{"formula": "SrGe₂I₆", "sg": "C2/m, no. 12", "case": "-2% biaxial strain in the (001) plane", "xc": "B3LYP", "theoretical bandgap energy [eV]": 3.37}
{"formula": "alpha-mercury(II) sulfide", "case": "+3% biaxial strain in the (0001) plane, other dimensions held", "xc": "DD-r2SCANH", "theoretical bandgap energy [eV]": 2.70, "experimental value": "unstrained HgS (α (cinnabar, hexagonal), P3121): band gap = 2.0 eV"}
{"formula": "K₂Cs₄SbAs", "sg": "P6̄m2, no. 187", "xc": "r2SCAN+rVV10", "theoretical bandgap energy [eV]": 0.45}
{"formula": "CdZnSe2", "sg": "Pmn21", "xc": "r²SCAN", "theoretical bandgap energy [eV]": 1.32, "experimental value": "CdZnSe2 (alloy, F-43m): band gap = 2.1 eV (experimental value quoted from Adachi's 2009 compilation)"}
{"formula": "K₂RbBr₃", "sg": "P3̄m1, no. 164", "xc": "LDA", "theoretical bandgap energy [eV]": 4.34}
{"formula": "Ti2Zn3Si", "sg": "Pmma", "xc": "r²SCAN", "theoretical bandgap energy [eV]": 0.00}
{"formula": "C₁₀H₁₅Cl", "sg": "P1̄, no. 2", "xc": "r2SCAN+rVV10", "theoretical bandgap energy [eV]": 5.56}
{"formula": "TaNa₇O₆", "sg": "R3, no. 146", "xc": "HSE06", "theoretical bandgap energy [eV]": 4.36}
{"formula": "TaSrBa₂O₆", "sg": "P2₁/c, no. 14", "xc": "HSE06", "theoretical bandgap energy [eV]": 0.35}
{"formula": "alpha-zinc pyrovanadate", "sg": "C2/c, no. 15", "case": "+0.75% shear strain between [010] and [100]", "xc": "HSE06", "theoretical bandgap energy [eV]": 4.04}
{"formula": "PdRa₂H₆", "sg": "Cmce, no. 64", "xc": "HSE06", "theoretical bandgap energy [eV]": 2.86}
{"formula": "La₆As₂SbBi₃", "sg": "C2/m, no. 12", "case": "at 3 GPa", "xc": "HSE06", "theoretical bandgap energy [eV]": 0.00}
{"formula": "AlNiGe", "sg": "F4̄3m, no. 216", "xc": "r²SCAN", "theoretical bandgap energy [eV]": 0.00}
{"formula": "RuHoSr₂O₆", "sg": "P2₁/c, no. 14", "xc": "HSE06", "remark": "4f levels left out", "theoretical bandgap energy [eV]": 2.37}
{"formula": "Pt6Bi2As", "sg": "C2/m", "xc": "r²SCAN", "theoretical bandgap energy [eV]": 0.00}
{"formula": "Zn₂SeCl₂", "sg": "C2/m, no. 12", "xc": "HISS", "theoretical bandgap energy [eV]": 1.90}